PET-OMat-S (machine-learned potential) predicts that Sc<sub>4</sub>AgAl<sub>3</sub> in I4/mmm, No. 139 (remark: doubtful: it relaxed to a cell whose proportions differ from the given one's by over 8%) has a modulus of rigidity (Hill average) of 35.23 GPa, a polycrystalline Young's modulus (Hill) of 91.51 GPa, an elastic stiffness constant C<sub>11</sub> of 142.2 GPa, an elastic stiffness constant C<sub>12</sub> of 11.28 GPa, an elastic stiffness constant C<sub>13</sub> of 72.15 GPa and an elastic stiffness constant C<sub>33</sub> of 87.54 GPa.

PET-MAD-S 1.6 (machine-learned potential) predicts that CaPdAlGe in R3m, No. 160 has a modulus of rigidity (Hill average) of 33.53 GPa, a polycrystalline Young's modulus (Hill) of 86.69 GPa, an elastic stiffness constant C<sub>11</sub> of 142.1 GPa, an elastic stiffness constant C<sub>12</sub> of 69.51 GPa, an elastic stiffness constant C<sub>13</sub> of 34.88 GPa and an elastic stiffness constant C<sub>33</sub> of 92.50 GPa.

In experiments on Ge (Fd-3m), the shear modulus is 55.7 GPa (isotropic average), the Young's modulus is 133 GPa (single crystal, 298 K, whisker, along its axis), the Poisson's ratio is 0.207 (isotropic average of measured elastic constants) and the longitudinal speed of sound is 5400 m/s, or 5.4 km/s (low frequency). In experiments on Ge (diamond, Fd-3m), the Knoop hardness is 800 kgf/mm² (298 K). PET-OMAD-S (machine-learned potential) predicts that Ge in P4<sub>3</sub>2<sub>1</sub>2, No. 96 has a modulus of rigidity (Hill average) of 35.17 GPa, a polycrystalline Young's modulus (Hill) of 86.92 GPa, an energy relative to the diamond cubic phase of 113.5 meV per atom, a Hill-averaged Poisson ratio of 0.236, a theoretical Vickers hardness (H<sub>v</sub>, empirical model) of 5.311 GPa and a longitudinal sound speed in the polycrystalline material of 4.132 km s⁻¹.

Stillinger-Weber (force field) gives ordered Cd<sub>0.75</sub>Zn<sub>0.25</sub>Te in Pm, No. 6 a modulus of rigidity (Hill average) of 20.34 GPa, a polycrystalline Young's modulus (Hill) of 53.07 GPa, a Hill-averaged Poisson ratio of 0.305, a longitudinal sound speed in the polycrystalline material of 3.524 km s⁻¹, a v<sub>t</sub> (polycrystal) of 1.867 km s⁻¹ and a Debye temperature from elastic wave velocities of 194.7 K.

PBEsol predicts that LiAgPb2I6 in R3 has a modulus of rigidity (Hill average) of 6.27 GPa, a polycrystalline Young's modulus (Hill) of 17.18 GPa, an elastic stiffness constant C<sub>11</sub> of 29.92 GPa, an elastic stiffness constant C<sub>12</sub> of 18.71 GPa and an elastic stiffness constant C<sub>13</sub> of 18.08 GPa.

PET-MAD-S 1.6 (machine-learned potential) predicts that ordered In<sub>0.25</sub>Ga<sub>0.75</sub>Sb in P3m1, No. 156 has a modulus of rigidity (Hill average) of 27.02 GPa, a polycrystalline Young's modulus (Hill) of 67.85 GPa, an elastic stiffness constant C<sub>11</sub> of 85.41 GPa, an elastic stiffness constant C<sub>12</sub> of 29.85 GPa, an elastic stiffness constant C<sub>13</sub> of 21.34 GPa and an elastic stiffness constant C<sub>33</sub> of 100.8 GPa.

PET-OMat-S (machine-learned potential) gives SrCaFeGeO<sub>6</sub> in P4<sub>2</sub>/mmc, No. 131 a modulus of rigidity (Hill average) of 87.94 GPa, a polycrystalline Young's modulus (Hill) of 215.2 GPa, a highest Γ-point phonon frequency of the simulation cell of 722.0 cm^-1, a total energy with respect to the F-43m-ordered phase of -1.623 meV per atom, a Hill-averaged Poisson ratio of 0.224 and a longitudinal sound speed in the polycrystalline material of 6.982 km s⁻¹.

PET-OMat-S (machine-learned potential) gives BaCu<sub>2</sub>Sb<sub>2</sub>Se<sub>6</sub> in P-1, No. 2 a modulus of rigidity (Hill average) of 8.07 GPa, a polycrystalline Young's modulus (Hill) of 20.24 GPa, a Hill-averaged Poisson ratio of 0.254, a longitudinal sound speed in the polycrystalline material of 2.315 km s⁻¹, a v<sub>t</sub> (polycrystal) of 1.330 km s⁻¹ and a Debye temperature from elastic wave velocities of 137.9 K.

PBEsol gives Ca<sub>6</sub>SeTe<sub>4</sub>S in C2/m, No. 12 a modulus of rigidity (Hill average) of 28.55 GPa, a polycrystalline Young's modulus (Hill) of 70.57 GPa, a ΔH<sub>mix</sub> relative to Ca<sub>6</sub>SeTe<sub>5</sub> (C2/m) and Ca<sub>6</sub>SeS<sub>5</sub> (C2/m) of 25.41 meV per atom, a Hill-averaged Poisson ratio of 0.236, a longitudinal sound speed in the polycrystalline material of 4.461 km s⁻¹ and a v<sub>t</sub> (polycrystal) of 2.623 km s⁻¹.

PET-MAD-S 1.6 (machine-learned potential) gives HfTa<sub>3</sub>Si<sub>2</sub>Ge<sub>2</sub> in Pm, No. 6 a modulus of rigidity (Hill average) of 77.77 GPa, a polycrystalline Young's modulus (Hill) of 203.1 GPa, a Hill-averaged Poisson ratio of 0.306, a longitudinal sound speed in the polycrystalline material of 4.830 km s⁻¹, a v<sub>t</sub> (polycrystal) of 2.556 km s⁻¹ and a Debye temperature from elastic wave velocities of 336.9 K.

When PbCl2 (orthorhombic, Pnma) at ambient pressure is measured, the shear modulus is 10.24 GPa (single crystal, 298 K, isotropic Hill average from single-crystal elastic constants, Brillouin scattering), the Poisson's ratio is 0.342 (single crystal, 298 K, isotropic Hill average from single-crystal elastic constants, Brillouin scattering), the longitudinal speed of sound is 2.698 km/s (single crystal, 298 K, isotropic Hill average from single-crystal elastic constants, Brillouin scattering) and the transverse speed of sound is 1.323 km/s (298 K, isotropic Hill average from single-crystal constants, Brillouin scattering elastic constants). PBEsol predicts that cotunnite (PbCl2) in Pnma (at 2 GPa) has a modulus of rigidity (Hill average) of 13.83 GPa, a polycrystalline Young's modulus (Hill) of 37.39 GPa, a Hill-averaged Poisson ratio of 0.352, a longitudinal sound speed in the polycrystalline material of 3.080 km s⁻¹ and a v<sub>t</sub> (polycrystal) of 1.471 km s⁻¹.

rigid-ion Morse (force field) gives ordered Li<sub>2</sub>Ba<sub>0.5</sub>Sr<sub>0.5</sub>O<sub>2</sub> in C2/m, No. 12 a modulus of rigidity (Hill average) of 34.45 GPa, a polycrystalline Young's modulus (Hill) of 89.49 GPa, a highest Γ-point phonon frequency of the simulation cell of 626.1 cm^-1, a Hill-averaged Poisson ratio of 0.299, a longitudinal sound speed in the polycrystalline material of 5.329 km s⁻¹ and a v<sub>t</sub> (polycrystal) of 2.854 km s⁻¹.